Calculated properties

With r2SCAN+rVV10, we obtain for ThNBr (#129) (remark: without LO-TO splitting) a top zone-centre optical mode of 566 cm^-1.
Calculations on Ba4Fe2WMoO12 (#5) with r2SCAN+U (remark: without LO-TO splitting) yield a top zone-centre optical mode of 804 cm^-1.
Calculations on Mg2Zn3S4Te (#160) with SevenNet-0 (machine-learned potential) (remark: without LO-TO splitting) yield a top zone-centre optical mode of 374 cm^-1.
Calculations on Mg3MnTe4 (#115) with r2SCAN+rVV10 (remark: without LO-TO splitting) yield a top zone-centre optical mode of 291 cm^-1.
Calculations on SOI2 (#11) with r2SCAN+D3(BJ) (remark: without LO-TO splitting) yield a top zone-centre optical mode of 1188 cm^-1.
With r2SCANh, we obtain for orthorhombic ZnSiO3 pyroxene (remark: without LO-TO splitting) a top zone-centre optical mode of 1128 cm^-1.
With r2SCAN+D3(BJ), we obtain for OsOI2 (#71) (remark: without LO-TO splitting) a top zone-centre optical mode of 774 cm^-1.
With r2SCAN+rVV10, we obtain for SrGeAs2 (I-42d) (remark: has imaginary modes; without LO-TO splitting) a top zone-centre optical mode of 282 cm^-1.
With r²SCAN, we obtain for B20 CoSi (P213) (remark: without LO-TO splitting) a top zone-centre optical mode of 441 cm^-1. Measurements on CoSi (P213) find a highest zone-centre phonon of 420 cm⁻¹ (single crystal, infrared reflectivity).
With r2SCAN+D3(BJ), we obtain for 1T-NbTe2 (+0.75% [11-20] uniaxial strain) (remark: without LO-TO splitting) a top zone-centre optical mode of 263 cm^-1. In experiments on unstrained NbTe2 (monoclinic distorted 1T, C2/m), the highest zone-centre phonon is 254.1 cm⁻¹ (Raman spectroscopy).
Calculations on NbIr2Cu (#123) with LDA (remark: without LO-TO splitting) yield a top zone-centre optical mode of 221 cm^-1.
Calculations on Rb4ZnCdGeSn (#8) with MACE-MPA-0 (machine-learned potential) (remark: without LO-TO splitting) yield a top zone-centre optical mode of 210 cm^-1.
With r²SCAN, we obtain for antiperovskite Sc3AlC (remark: without LO-TO splitting) a top zone-centre optical mode of 469 cm^-1.
Calculations on AuRhSe2 (#166) with PET-OMat-S (machine-learned potential) (remark: without LO-TO splitting) yield a top zone-centre optical mode of 275 cm^-1.
With CHGNet 0.3.0 (machine-learned potential), we obtain for GaAsSiO (#129) (keeping the CrAsSiO lattice) (remark: doubtful: it relaxed to a cell whose proportions differ from the given one's by over 8%; without LO-TO splitting) a top zone-centre optical mode of 282 cm^-1.
Calculations on Ga4BNP4 (#160) with MACE-MPA-0 (machine-learned potential) (remark: without LO-TO splitting) yield a top zone-centre optical mode of 503 cm^-1.
Calculations on VB2 (#166) (+1.6% [0001] uniaxial strain) with GGA-PBEsol (remark: without LO-TO splitting) yield a top zone-centre optical mode of 1014 cm^-1.
With GGA-PBEsol, we obtain for Sr2NbO4 (#139) (pressure: 20 GPa) (remark: without LO-TO splitting) a top zone-centre optical mode of 802 cm^-1.
Calculations on Al2B3N5 (Imm2) (-1% biaxial strain in the (001) plane) with r²SCAN (remark: without LO-TO splitting) yield a top zone-centre optical mode of 1075 cm^-1.
Calculations on RbCd4P2As (R-3m) (+1.5% biaxial strain in the (0001) plane, other dimensions held) with MACE-MPA-0 (machine-learned potential) (remark: without LO-TO splitting) yield a top zone-centre optical mode of 240 cm^-1.
With SevenNet-0 (machine-learned potential), we obtain for open-framework Si (Si24) (under +1.12% shear between [010] and [001]) (remark: without LO-TO splitting) a top zone-centre optical mode of 430 cm^-1. When unstrained Si (diamond cubic, Fd-3m) is measured, the highest zone-centre phonon is 520.4 cm⁻¹ (Raman spectroscopy).
With GGA-PBEsol, we obtain for Hg2ZnSeTe2 (#44) (pressure: 6 GPa) (remark: without LO-TO splitting) a top zone-centre optical mode of 224 cm^-1.
Calculations on Fe5Co6Ga (#65) with GGA-PBEsol (remark: without LO-TO splitting) yield a top zone-centre optical mode of 301 cm^-1.
With SevenNet-l3i5 (machine-learned potential), we obtain for Co6NiTi2Si2 (P3m1) (remark: without LO-TO splitting) a top zone-centre optical mode of 364 cm^-1.